In the lab, K5AuO2I2 (Pbam) shows a volume of 27.84 Å³/atom (diffraction). We ran r2SCAN meta-GGA on K$_{5}$AuO$_{2}$I$_{2}$ (I4/mmm) and found that its volume is 27.7 Å³/atom.
When KCaSb (P63/mmc) is calculated with r2SCAN meta-GGA, the volume is 32.0 Å³/atom.
When TiNiSb (F-43m) is measured, the volume is 16.87 Å³/atom (diffraction). We ran DFT-LDA on half-Heusler TiNiSb and found that its volume is 16.3 Å³/atom.
When stannite Cu2ZnSiTe4 (I-42m) is calculated with r2SCAN meta-GGA, the volume is 26.6 Å³/atom.
We ran r2SCAN meta-GGA on Zr$_{6}$Ni$_{6}$TlPb$_{5}$ (C222) and found that its volume is 19.8 Å³/atom.
In experiments on LaS (Fm-3m), the volume is 24.24 Å³/atom (diffraction). We ran DFT (PBEsol) on NaCl-type LaS and found that its volume is 24.5 Å³/atom.
When Na$_{2}$MnO$_{4}$ (Fd$\bar{3}$m) is calculated with r2SCAN meta-GGA, the volume is 12.2 Å³/atom.
Experiment gives Nb3Sb (Pm-3n) a volume of 18.19 Å³/atom (diffraction). We ran PET-MAD-S 1.6 (machine-learned potential) on Cr3Si-type Nb$_{3}$Sb and found that its volume is 18.5 Å³/atom.
We ran r2SCAN meta-GGA on Zr$_{8}$N$_{5}$ (Pm) and found that its volume is 14.9 Å³/atom.
When TiMoSn (Cmcm) is calculated with r2SCAN meta-GGA, the volume is 17.9 Å³/atom.
We ran HSE06 hybrid DFT on MnCl2 (Pnnm) and found that its volume is 22.8 Å³/atom.
As measured, unstrained InTe (Fm-3m) has a volume of 29.22 Å³/atom (diffraction). When rocksalt InTe (-2% (111) biaxial strain) is calculated with r2SCAN meta-GGA, the volume is 29.6 Å³/atom.
We ran r2SCAN meta-GGA on LiBC (P6$_{3}$/mmc) (12 GPa) and found that its volume is 7.0 Å³/atom.
In the lab, Nb3Rh (Pm-3n) shows a volume of 16.73 Å³/atom (diffraction). When Nb3Rh (Pm-3n) is calculated with r2SCAN meta-GGA, the volume is 17.1 Å³/atom.
We ran r2SCAN meta-GGA on Hf$_{6}$Cu$_{8}$Be$_{15}$ (Fm$\bar{3}$m) and found that its volume is 11.6 Å³/atom.
Experimentally, AlO(OH) (Pmn21) has a volume of 7.05 Å³/atom (diffraction). When AlO(OH) (Pmn2$_{1}$) is calculated with r2SCAN meta-GGA, the volume is 7.0 Å³/atom.
We ran r2SCAN meta-GGA on ScCuGa (Imm2) and found that its volume is 16.4 Å³/atom.
Measurements on Ba2GeSe4 (P21/m) find a volume of 30.72 Å³/atom (diffraction). When Ba2GeSe4 (P21/m) is calculated with DFT (PBE), the volume is 33.6 Å³/atom.
When NaRhGeO$_{4}$ (P4$_{1}$22) is calculated with r2SCAN meta-GGA, the volume is 11.3 Å³/atom.
When PbBiAs (P3m1) is calculated with r2SCAN+rVV10, the volume is 30.1 Å³/atom.
When ZrCuSn (P63mc) is calculated with r2SCAN meta-GGA, the volume is 18.8 Å³/atom.
We ran r2SCAN+rVV10 on Ni$_{2}$TiS$_{3}$ (P$\bar{3}$m1) and found that its volume is 15.7 Å³/atom.
When rocksalt CaSe (Fm$\bar{3}$m) is calculated with DFT-LDA, the volume is 24.3 Å³/atom.
When TaRu$_{3}$H (Pm$\bar{3}$m) is calculated with r2SCAN meta-GGA, the volume is 12.0 Å³/atom.